Ti4Fe3Cu in P4/mmm
functional: r²SCAN
enthalpy of formation: -0.18 eV per atom

LN in Pnma
functional: r²SCAN
enthalpy of formation: -2.76 eV per atom
lab value: LiNbO3 (rhombohedral, R3c): formation enthalpy = -1342 kJ/mol (powder, 298 K, oxide melt solution calorimetry with thermochemical cycle)

Y3CuNi2 in P4/mmm
functional: optB86b-vdW
remark: doubtful: it includes the strain energy of another functional's geometry
enthalpy of formation: -0.36 eV per atom

Nb(S2)(P2S6) in Cmce
functional: r²SCAN+rVV10
enthalpy of formation: -0.52 eV per atom